Computed values

With r2SCAN+U, we obtain for Ni1 O6 Ti1 Y2 in P2₁/c an entropy of lattice vibrations at 50 K of 9 J/(mol K), an entropy of lattice vibrations at 100 K of 40 J/(mol K), an entropy of lattice vibrations at 200 K of 118 J/(mol K), an entropy of lattice vibrations at 298 K of 187 J/(mol K), an entropy of lattice vibrations at 600 K of 339 J/(mol K) and an entropy of lattice vibrations at 1000 K of 461 J/(mol K). Calculations on C4 Nb1 Ti4 in I4/m with r2SCAN yield an energy above the convex hull of 41 meV/atom, a crystal binding energy relative to isolated atoms of 7.06 eV per atom, a DOS at the Fermi level of 0.42 per eV per atom, a band value of the electronic specific heat coefficient of 8.82 mJ/(mol K²) and a ρ of 5.34 g/cm3. With PBEsol+DMFT, we obtain for hexagonal chromium heminitride (Cr2N) a γ_el of 12.195 mJ/(mol K²). With r2SCAN, we obtain for α-Ta5Si3 in I4/mcm an energy above the convex hull of 0.0 meV/atom, a crystal binding energy relative to isolated atoms of 7.39 eV per atom, a DOS at the Fermi level of 0.33 per eV per atom, a band value of the electronic specific heat coefficient of 6.24 mJ/(mol K²), a ρ of 13 g/cm3 and a DFT+SOC formation energy of -0.678 eV per atom. When it is measured, the density is 13.3 g/cm³ (β, Si3W5 type) and the formation enthalpy is -439 kJ/mol, or -0.569 eV/atom (powder, Knudsen effusion or EMF measurements). Calculations on Mg5Pd4Cu in P4/mmm with r2SCAN yield an energy above the convex hull of 13 meV/atom, a crystal binding energy relative to isolated atoms of 3.47 eV per atom, a DOS at the Fermi level of 0.36 per eV per atom, a band value of the electronic specific heat coefficient of 8.4 mJ/(mol K²) and a ρ of 6.50 g/cm3. Calculations on Ag1 Te2 Zn1 in I-42d with r2SCAN+rVV10 yield a constant-volume heat capacity (Cv, 50 K) of 49.6 J/(mol K), a constant-volume heat capacity (Cv, 100 K) of 78.8 J/(mol K), a constant-volume heat capacity (Cv, 200 K) of 93.6 J/(mol K), a constant-volume heat capacity (Cv, 298 K) of 96.8 J/(mol K), a constant-volume heat capacity (Cv, 600 K) of 99.2 J/(mol K) and a constant-volume heat capacity (Cv, 1000 K) of 99.6 J/(mol K). With r2SCAN, we obtain for Ga1 La1 Pd2 in R-3m an energy above the convex hull of 34 meV/atom, a crystal binding energy relative to isolated atoms of 4.61 eV per atom, a DOS at the Fermi level of 0.54 per eV per atom, a band value of the electronic specific heat coefficient of 5.08 mJ/(mol K²) and a ρ of 8.44 g/cm3. With r2SCAN, we obtain for Ge2 Rh1 Zn2 in C2/m an energy above the convex hull of 158 meV/atom, a crystal binding energy relative to isolated atoms of 3.35 eV per atom, a DOS at the Fermi level of 0.28 per eV per atom, a band value of the electronic specific heat coefficient of 3.35 mJ/(mol K²) and a ρ of 7.93 g/cm3. Calculations on Hf1 Rh3 Zn2 in P-3m1 with r2SCAN yield an energy above the convex hull of 4 meV/atom, a crystal binding energy relative to isolated atoms of 5.04 eV per atom, a DOS at the Fermi level of 0.28 per eV per atom, a band value of the electronic specific heat coefficient of 3.90 mJ/(mol K²), a ρ of 11.81 g/cm3 and a DFT+SOC formation energy of -0.769 eV per atom. With r2SCAN+rVV10, we obtain for glassy silicon-nitrogen (76 at.% Si and 24 at.% N, density 2.488 g/cm³) (remark: a learned potential made the glass) a vibrational entropy at room temperature of 1.97 k_B per atom and a zero-point vibrational energy of 77.5 meV/atom. With PBEsol+DMFT, we obtain for Mo1 Nb1 P3 V1 in R3 a γ_el of 8.778 mJ/(mol K²). Calculations on Ge3 Ru1 Sr1 in I4mm with PBEsol+DMFT yield a γ_el of 7.005 mJ/(mol K²).